Simulation summary

In$_5$PSb$_4$ (space group R3m), (0001)-plane biaxial strain: +3%
functional: DFT-r2SCAN
remark: without LO-TO splitting
highest-frequency Γ mode without LO–TO splitting: 291 cm-1

CaMg$_6$NiO$_8$ (space group P4/mmm)
functional: r²SCAN+U
remark: without LO-TO splitting
highest-frequency Γ mode without LO–TO splitting: 646 cm-1

S$_3$SeZr$_2$ (space group Pm)
functional: rVV10
remark: without LO-TO splitting
highest-frequency Γ mode without LO–TO splitting: 308 cm-1

SiO2 (space group C2221)
functional: DFT-PBEsol
remark: without LO-TO splitting
highest-frequency Γ mode without LO–TO splitting: 1239 cm-1
experiment: SiO2 (rutile (stishovite), P42/mnm): highest zone-centre phonon = 967 cm⁻¹ (Raman scattering)

SeSn$_3$Te$_2$ (space group P$\bar{3}$m1), uniaxial strain ∥ [0001]: -1%
functional: PET-OMAD-S (machine-learned potential)
remark: without LO-TO splitting
highest-frequency Γ mode without LO–TO splitting: 136 cm-1

InRu$_3$Y$_4$ (space group P4/mmm)
functional: DFT-PBEsol
remark: without LO-TO splitting
highest-frequency Γ mode without LO–TO splitting: 206 cm-1

HfMn2Sb2 (space group I4/mmm)
functional: DFT-PBEsol
remark: without LO-TO splitting
highest-frequency Γ mode without LO–TO splitting: 262 cm-1

CaNiSe$_2$ (space group Cmcm)
functional: HSEsol
remark: without LO-TO splitting
highest-frequency Γ mode without LO–TO splitting: 331 cm-1

AgPtZr$_6$ (space group Pm$\bar{3}$)
functional: MACE-MPA-0 (machine-learned potential)
remark: without LO-TO splitting
highest-frequency Γ mode without LO–TO splitting: 179 cm-1

BaMg2Si2O7 (space group C2/c)
functional: DFT-r2SCAN
remark: without LO-TO splitting
highest-frequency Γ mode without LO–TO splitting: 1041 cm-1

NNa$_9$Te$_3$ (space group Pm$\bar{3}$m)
functional: PET-MAD-S 1.6 (machine-learned potential)
remark: without LO-TO splitting
highest-frequency Γ mode without LO–TO splitting: 289 cm-1

BNiRh$_2$Sc (space group P4/mmm), (110)-plane biaxial strain: -1.5%
functional: MACE-MPA-0 (machine-learned potential)
remark: without LO-TO splitting
highest-frequency Γ mode without LO–TO splitting: 584 cm-1